Calculated properties

formula  space group  system  experiment  functional  remark  result
Zr3Ga2  P4/mbm  -  -  r²SCAN  -  mean Bader charge (Zr) 1.04 e; mean Bader charge (Ga) -1.56 e
TaVNi6  Cmmm  +2% uniaxial strain along [100]  -  PET-OMAD-S (machine-learned potential)  -  lowest optical phonon at the zone centre (negative if imaginary) 114.7 cm⁻¹
Tl3TiBr6  P2_1/c  -  -  r2SCAN+U+rVV10  -  energy above hull 5 meV/atom; density 5.88 g/cm³; formation energy with spin-orbit coupling -1.086 eV/atom
Cd2ZrN2  P-3m1  -  -  PET-OMAD-S (machine-learned potential)  doubtful: the cell is unstable against strain in DFT  elastic constant C11 261.6 GPa; elastic constant C12 87.29 GPa; elastic constant C13 72.71 GPa; elastic constant C33 199.4 GPa; elastic constant C44 -41.76 GPa
BaHf(AsO4)2  C2/m  -  -  GW (G₀W₀@r2SCAN)  -  computed least direct gap 7.25 eV; quasiparticle weight at valence top 0.78; quasiparticle weight at conduction bottom 0.84; computed band gap with spin-orbit coupling 7.22 eV; computed least direct gap with spin-orbit coupling 7.25 eV
ThNBr  P4/nmm  -0.5% biaxial strain in the (001) plane  -  LDA  doubtful: it relaxed to a cell whose proportions differ from the given one's by over 8%  energy relative to the unstrained cell 0.533 meV/atom; mean in-plane stress, positive in tension -0.850 GPa
C9H11ClCu2O10  Cmcm  -  -  r2SCAN+rVV10  -  electrons per atom (filled shells, O 2p) 4.8; band centre from the valence band top (filled shells, O 2p) -4.28 eV; electrons per atom (filled shells, Cl 3p) 5.6; band centre from the valence band top (filled shells, Cl 3p) -2.12 eV
non-crystalline O66.67Zr33.33  -  C interstitial, mean over sites  -  HSE06  this method missed its lab check; a learned potential made the glass  vertical level above valence band (charge +1 to 0) 4.56 eV; vertical level below conduction band (charge +1 to 0) 0.66 eV; vertical level above valence band (charge 0 to +1) 2.01 eV; vertical level below conduction band (charge 0 to +1) 3.20 eV; vertical level above valence band (charge -1 to 0) 2.15 eV; vertical level below conduction band (charge -1 to 0) 3.05 eV
Pt(NO3)2  P2_1/c  at 300 K  -  r2SCAN+rVV10  -  isochoric heat capacity 2.10 MJ/(m³ K)
Hf2BC  Amm2  -  -  r²SCAN  -  lowest optical phonon at the zone centre (negative if imaginary) 154.2 cm⁻¹
Cs3Tb2DyS6  C2/m  S vacancy, site 4i at 0.23 0 0.68  -  DD-RSH-CAM  further charges may be stable; 4f levels left out  transition level above valence band (+2/+1) 2.54 eV; transition level below conduction band (+2/+1) 1.15 eV; transition level above valence band (+1/0) 3.45 eV; transition level below conduction band (+1/0) 0.23 eV
cubic SrVO3  Pm-3m  -  shear modulus 90 GPa, Young's modulus 224 GPa  r²SCAN  -  shear modulus 114 GPa; Young's modulus 288 GPa
C14H19NO2  P2_1  -  -  r2SCAN+rVV10  -  computed band gap 3.24 eV
a-ZrO2/BiCa interface  -  -  -  r2SCAN with HSE06 band edges  a learned potential made the glass; doubtful  hole barrier 4.326 eV
amorphous Si4O5N2  -  interstitial Co, mean over sites  -  HSE06  this method failed its lab check in oxides; a learned potential made the glass; HSE06 spreads holes too much in silica  effective correlation energy U (charge +1) 1.88 eV
ScCoIr2B  P4/mmm  -  -  r²SCAN  -  electrons per atom (filled shells, B 2p) 2.8; band centre from the Fermi level (filled shells, B 2p) -5.44 eV
ordered TiSnS2.5Se1.5  P3m1  on the lattice of Hf2Sn2S5Se3  -  HSE06+D3  -  computed smallest direct gap 1.087 eV
Mg3Sn5  P4/mmm  -  -  r²SCAN  -  electrons per atom (filled shells, Sn 5s) 1.8; band centre from the Fermi level (filled shells, Sn 5s) -6.82 eV; electrons per atom (filled shells, Sn 5p) 2.9; band centre from the Fermi level (filled shells, Sn 5p) -3.03 eV
non-crystalline MgO-SiO2 (molar ratio 59:41)  -  -  -  a learned potential  -  density 2.729 g/cm³; number density 81.805 atoms/nm³; mean coordination of the cations 4.516
Mn2VO5  C2/c  -  -  Meep, on r2SCAN+U with the gap of HSE06  -  wire-grid extinction ratio at 365 nm 5.2 dB; wire-grid transmittance at 365 nm 86 %
CaLaSeS  R3m  -  -  r2SCAN+rVV10  -  resistivity times mean free path along worst axis 25.9 ×10⁻¹⁶ Ω m²
H  Pa-3  -  -  PET-OMAD-S+D3(BJ) (machine-learned potential)  -  lowest optical phonon at the zone centre (negative if imaginary) 165.3 cm⁻¹
YAu9Zn3  C2/m  -  -  r²SCAN  -  states at the Fermi level 0.32 per eV per atom
Rb4Cd7In3Sb13  R3m  -  -  r2SCAN+rVV10  -  magnetic moment 0.00 μB per atom
NdZnAsO  P4/nmm  at 600 K  -  r²SCAN  -  median speed (heat carriers along the worst direction) 1.9 km/s; median lifetime (heat carriers along the worst direction) 18 ps
K2SrTa2O7  I4/mmm  -  -  r²SCAN  -  energy above hull 0.0 meV/atom; cohesive energy 6.28 eV/atom; density 6.16 g/cm³; formation energy with spin-orbit coupling -3.004 eV/atom
CoTaS4  Pmn2_1  -  -  r2SCAN+rVV10  -  electron mass within layers 0.83 m_e; electron density of states mass 1.6 m_e; effective density of conduction states at 300 K 5e+19 per cm³; distance to the next conduction band 0.00 eV; hole mass 1.5 m_e; hole mass within layers 1.2 m_e
SrFeC  P4/nmm  -  -  r2SCAN+rVV10  -  layer strain when freed -1.3 %; layer spacing in the crystal 8.72 Å; shortest contact between layers 4.43 Å
VWCr2  P4/mmm  -  -  r²SCAN  -  computed band gap 0.00 eV
La2ScMg6  P6/mmm  -  -  r²SCAN  -  interband ε2 (0.5 eV) 69; interband ε2 (0.75 eV) 57; interband ε2 (1 eV) 47; interband ε2 (1.25 eV) 39; interband ε2 (1.5 eV) 28; interband ε2 (2 eV) 17
Ta3Ga2C  P4_132  -  -  r²SCAN  -  colour CIELAB (L*) 79; colour CIELAB (a*) 1; colour CIELAB (b*) 6; colour CIELAB (C*) 6
ordered Sc0.25Al0.75N  Amm2  -  -  G₀W₀@r2SCAN, with spin-orbit coupling where it matters, at 300 K  -  density-of-states mass of the holes by G0W0 7.50 mₑ